Hydrogen has a first ionization energy of 13.60 eV. What is the first ionization energy of helium? It is 24.59 eV.